Formula	Space group	Case	Theory	Bulk modulus K [GPa]	experimental value
rock-salt ZrN	Fm-3m	-	DFT-LDA	284	bulk modulus = 248 GPa
ferroelectric LiNbO3	No. 161	at 4 GPa	GGA-PBEsol	135	LiNbO3 (R3c) at ambient pressure: bulk modulus = 112 GPa
InAl2P2As	No. 156	-	GGA-PBEsol	74	-
Lu2B3	No. 63	-	r²SCAN	111	-
MgPt(CN)6	Fm-3m	-	r²SCAN+rVV10	51	-
ordered Mg0.25Zn0.75Se	No. 215	-	GGA-PBEsol	61	-
Ag2GaAlSe4	I-4	-	PET-OMAD-S (machine-learned potential)	58	-
WC-type MoP	-	at 6 GPa	PET-OMAD-S (machine-learned potential)	247	MoP (WC-type hexagonal, P-6m2): bulk modulus = 213 GPa (powder, 300 K, high-pressure synchrotron XRD)
HfSiC2	No. 156	-	GGA-PBEsol	170	-
ordered Sr0.5Ba0.5O	No. 166	at 4 GPa	rigid-ion Morse (force field)	85	-
ordered Hg0.5Zn0.5S	No. 156	-	PET-MAD-S 1.6 (machine-learned potential)	63	-
LiCaN	No. 194	-	r²SCAN	88	-